Calculated properties

rhombohedral lanthanum aluminate, at 4 GPa by PBEsol → lowest optical-branch frequency at the BZ center (negative for an imaginary mode) 28.93 cm-1, isotropic average of the lattice thermal conductivity tensor at room temperature 8.784 W/m·K, κL perpendicular to c at room temperature 8.092 W/m·K, lattice thermal conductivity parallel to c (300 K) 10.17 W/m·K, directionally averaged lattice thermal conductivity at room temperature without isotope scattering 8.793 W/m·K [measured: LaAlO3 (R-3c) at ambient pressure: thermal conductivity 11.5 W/(m K) (295 K, dc heated bar), thermal conductivity 0.32 W/(cm K), or 32 W/(m K) (single crystal, substrate at superconducting YBCO bolometer operating temperature)]
cubic Li2CuPb (F-43m) by PET-OMat-S (machine-learned potential) → lowest optical-branch frequency at the BZ center (negative for an imaginary mode) 117.1 cm-1
hexagonal Ni3Pd (P6_3/mmc) by PBEsol → lowest optical-branch frequency at the BZ center (negative for an imaginary mode) 98.31 cm-1
monoclinic Li5SbO5 (C2/m), +3% uniaxial strain along [001], other dimensions held by PBEsol → lowest optical-branch frequency at the BZ center (negative for an imaginary mode) 132.6 cm-1, one-third of the trace of the high-frequency dielectric tensor 3.300, static refractive index n(0) averaged over directions 1.817
NbWMo2 (Fm-3m) by PET-MAD-S 1.6 (machine-learned potential) → lowest optical-branch frequency at the BZ center (negative for an imaginary mode) 163.6 cm-1
cubic SrF2 (Fm-3m), -2.4% biaxial strain in the (001) plane by PBEsol → lowest optical-branch frequency at the BZ center (negative for an imaginary mode) 231.6 cm-1, isotropic average of the lattice thermal conductivity tensor at room temperature 11.86 W/m·K, κL perpendicular to c at room temperature 11.93 W/m·K, lattice thermal conductivity parallel to c (300 K) 11.72 W/m·K, directionally averaged lattice thermal conductivity at room temperature without isotope scattering 11.88 W/m·K [measured: unstrained SrF2 (Fm-3m): thermal conductivity 0.1 W/(cm K), or 10 W/(m K), thermal conductivity 9.035 W/(m K) (300 K); unstrained SrF2 (cubic, Fm-3m): thermal conductivity 8.3 W/(m K) (single crystal, 300 K)]
tetragonal Hf2Pd (I4/mmm) by PBEsol → lowest optical-branch frequency at the BZ center (negative for an imaginary mode) 116.3 cm-1, phonon-induced electrical resistivity parallel to the basal plane at room temperature 14.91 μΩ cm, c-axis electron-phonon resistivity at room temperature 16.90 μΩ cm, dimensionless electron–phonon coupling λel-ph 0.325, average distance an electron travels between collisions at room temperature 8.913 nm
beta-tin (I4_1/amd) by r2SCAN → lowest optical-branch frequency at the BZ center (negative for an imaginary mode) 48.75 cm-1
hexagonal Lu (lutetium) (P6_3/mmc) by PBE → lowest optical-branch frequency at the BZ center (negative for an imaginary mode) 69.56 cm-1
MgBe2N2 (P-3m1), -0.5% uniaxial strain along [0001] by PBEsol → lowest optical-branch frequency at the BZ center (negative for an imaginary mode) 328.0 cm-1, isotropic average of the lattice thermal conductivity tensor at room temperature 42.65 W/m·K, κL perpendicular to c at room temperature 48.75 W/m·K, lattice thermal conductivity parallel to c (300 K) 30.44 W/m·K, directionally averaged lattice thermal conductivity at room temperature without isotope scattering 44.77 W/m·K
tetragonal Al3PAs2 (I-4m2) by LDA → lowest optical-branch frequency at the BZ center (negative for an imaginary mode) 90.73 cm-1
NbRuNiAl (P4mm) by MACE-MPA-0 (machine-learned potential) → lowest optical-branch frequency at the BZ center (negative for an imaginary mode) 107.6 cm-1
trigonal TaNbC (P3m1) by PBEsol → lowest optical-branch frequency at the BZ center (negative for an imaginary mode) 148.2 cm-1
trigonal ordered AlP0.5Sb0.5 (P3m1) by PBEsol → lowest optical-branch frequency at the BZ center (negative for an imaginary mode) 63.14 cm-1, isotropic average of the lattice thermal conductivity tensor at room temperature 24.96 W/m·K, κL perpendicular to c at room temperature 29.18 W/m·K, lattice thermal conductivity parallel to c (300 K) 16.52 W/m·K, directionally averaged lattice thermal conductivity at room temperature without isotope scattering 25.29 W/m·K
trigonal InAuPdSn (P3m1) by r2SCAN → lowest optical-branch frequency at the BZ center (negative for an imaginary mode) 78.26 cm-1, phonon-induced electrical resistivity parallel to the basal plane at room temperature 11.91 μΩ cm, c-axis electron-phonon resistivity at room temperature 24.56 μΩ cm, dimensionless electron–phonon coupling λel-ph 0.731, average distance an electron travels between collisions at room temperature 7.798 nm
rhombohedral AgCuSn (R3m) by PET-MAD-S 1.6 (machine-learned potential) → lowest optical-branch frequency at the BZ center (negative for an imaginary mode) 65.98 cm-1
trigonal ordered In0.5Al0.5Sb (P3m1) by PBEsol → lowest optical-branch frequency at the BZ center (negative for an imaginary mode) 34.78 cm-1, isotropic average of the lattice thermal conductivity tensor at room temperature 11.61 W/m·K, κL perpendicular to c at room temperature 12.92 W/m·K, lattice thermal conductivity parallel to c (300 K) 9.008 W/m·K, directionally averaged lattice thermal conductivity at room temperature without isotope scattering 11.70 W/m·K
cubic YNiSb (F-43m), at 1 GPa by PBEsol → lowest optical-branch frequency at the BZ center (negative for an imaginary mode) 176.4 cm-1, isotropic average of the lattice thermal conductivity tensor at room temperature 10.14 W/m·K, directionally averaged lattice thermal conductivity at room temperature without isotope scattering 10.43 W/m·K [measured: YNiSb (F-43m) at ambient pressure: thermal conductivity 2.3 W/(m K) (300 K, lattice part)]
B32 LiGa, -3% biaxial strain in the (001) plane, other dimensions held by PBEsol → lowest optical-branch frequency at the BZ center (negative for an imaginary mode) 188.6 cm-1
half-Heusler ScNiSb by PBEsol → lowest optical-branch frequency at the BZ center (negative for an imaginary mode) 204.7 cm-1, isotropic average of the lattice thermal conductivity tensor at room temperature 15.19 W/m·K, directionally averaged lattice thermal conductivity at room temperature without isotope scattering 15.67 W/m·K [measured: thermal conductivity 8.1 W/(m K) (295 K, measured total)]
L12 ScGa3 (Pm-3m), -2.25% biaxial strain in the (111) plane, other dimensions held by PBE → lowest optical-branch frequency at the BZ center (negative for an imaginary mode) 135.9 cm-1
alpha-diplatinum silicide, +1.5% biaxial strain in the (001) plane by PET-MAD-S 1.6 (machine-learned potential) → lowest optical-branch frequency at the BZ center (negative for an imaginary mode) 141.6 cm-1
antiperovskite Ca3NSb by PBEsol → lowest optical-branch frequency at the BZ center (negative for an imaginary mode) 113.9 cm-1, isotropic average of the lattice thermal conductivity tensor at room temperature 6.392 W/m·K, directionally averaged lattice thermal conductivity at room temperature without isotope scattering 6.499 W/m·K
Cs2GeF6 (Fm-3m) by PBEsol → lowest optical-branch frequency at the BZ center (negative for an imaginary mode) 59.17 cm-1